DFT results

[r2SCAN+rVV10] Sn4InSb7 in No. 156: net moment = 0.00 μB/atom
[r2SCAN meta-GGA] (101)-oriented Sc5Si2Te surface in No. 140, Sc termination above Sc and Si and, on the other side, Sc termination above Si: mean surface energy = 1.34 J/m², mean tensile surface stress averaged over directions = 0.7 N/m
[r2SCAN meta-GGA] Ag3Na3As2 in No. 166: density = 4.868 g/cm³, mean distance to the nearest neighbour = 2.776 Å, lattice constant a = 5.608 Å, lattice constant c = 20.38 Å, mean distance from the Na site to its first shell of neighbours = 3.478 Å
[r2SCAN meta-GGA] MgAs4 in P41212: elastic constant (C11) = 78.9 GPa, elastic constant (C12) = 36.4 GPa, elastic constant (C13) = 29.0 GPa, elastic constant (C33) = 96.2 GPa, elastic constant (C44) = 31.6 GPa, elastic constant (C66) = 39.8 GPa
[HSE06 + SOC] Nb2Ba4O9 in No. 164, hole carriers: Seebeck coefficient at 900 K (doping 1e+18 per cm³) = 846 μV/K, Seebeck coefficient at 900 K (doping 1e+19 per cm³) = 647 μV/K, Seebeck coefficient at 900 K (doping 1e+20 per cm³) = 449 μV/K, Seebeck coefficient at 900 K (doping 1e+21 per cm³) = 252 μV/K
[r2SCAN meta-GGA] SnTi3O8 in No. 3: r2SCAN gap without the coupling = 2.85 eV
[PET-OMat-S (machine-learned potential)] Pb4CoMn3Y2 in No. 115 (remark: not the ground state): volume = 22.9 Å³/atom
[r2SCAN+rVV10] film of AlInN2(100) [Pmc21] [wurtzite (11-20)] on B6P(01-12) [R-3m]: work of separation = 3.59 J/m², shortest distance across = 1.52 Å, interface dipole = -0.66 eV
[r2SCAN meta-GGA] GaNiDy3S7 in No. 173: electron density of states mass = 6.3 m_e, effective density of conduction states at 300 K = 4e+20 per cm³, distance to the next conduction band of its spin = 0.00 eV, hole mass = 2.3 m_e, hole density of states mass = 6.1 m_e, effective density of valence states at 300 K = 3.8e+20 per cm³
[PBEsol+DMFT] (11-20)-oriented FePtO2 surface in No. 166, 6.9 Å film: largest lasting moment of a d shell in the paramagnet = 4.735 μB, largest instantaneous moment of a d shell = 4.761 μB
[r2SCAN meta-GGA] AgCo6Y12 in No. 204: bulk modulus = 49 GPa
[HISS] AgEu4As in No. 65 (remark: doubtful): density of states within about 0.2 eV of the Fermi level = 0.451 states/eV per atom
[r2SCAN meta-GGA] Sr4Ru3O10 in I4/mmm: electrons per atom (filled shells, Ru 4d) = 5.9, band centre from the Fermi level (filled shells, Ru 4d) = -4.26 eV, electrons per atom (filled shells, O 2p) = 5.1, band centre from the Fermi level (filled shells, O 2p) = -4.38 eV
[HSE06 hybrid DFT] rhombohedral trinickel diselenide in No. 155 (remark: doubtful: it includes the strain energy of another functional's geometry): energy of formation = -0.31 eV/atom; vs experiment: formation enthalpy -179.5 kJ/mol (298.15 K, direct reaction calorimetry)
[MN12-SX] spinel cadmium gallate in No. 227, at 4 GPa: calculated band gap = 3.56 eV; vs experiment: CdGa2O4 (Fd-3m) at ambient pressure: band gap 3.5 eV (powder, diffuse reflectance)
[r2SCAN meta-GGA] CoAt2 in No. 122: Neel temperature = 135 K, mean field temperature = 216 K, Curie Weiss temperature = -220 K, magnon bandwidth = 42 meV, fastest magnon speed = 19 km/s, slowest magnon speed = 12 km/s
[r2SCAN meta-GGA] Na3Sc2TiS6 in C2/m: mean electron mass = 1.30 m_e
[r2SCAN meta-GGA] zirconium silicon sulfide (ZrSiS) in No. 129: lattice constant a = 3.556 Å, lattice constant c = 8.107 Å, density = 4.904 g/cm³, mean distance to the nearest neighbour = 2.614 Å, shortest distance from Si to its first shell of neighbours = 2.514 Å, longest distance from Si to its first shell of neighbours = 2.814 Å; vs experiment: a = 3.546, c = 8.055 Å (tetragonal layered), density 4.91 g/cm³ (tetragonal, directly measured density)
[HSE06 hybrid DFT] tetratitanium heptoxide (Ti4O7) in No. 1: sizes of the largest moments within atomic spheres (Ti) = 0.65 μB
[r2SCAN meta-GGA] Ni2CuO4 in No. 227: energy to give off O2 = 1.43 eV per molecule, mass that the first step gives off as O2 = 2.3 %
[r2SCAN+rVV10] carbon diselenide (CSe2) in No. 60, at 4 GPa: enthalpy relative to the P42/mnm structure = -22.02 meV/atom
[DFT (PBEsol)] RbKSe6 in C2/m: energy of formation = -0.34 eV/atom
[r2SCAN meta-GGA] Sc2Ti3Si4 in P21/c: net moment = 0.00 μB/atom
[r2SCAN meta-GGA] IrMn2 in No. 62: elastic constant (C44) = 135 GPa, elastic constant (C55) = 61.7 GPa, elastic constant (C66) = 129 GPa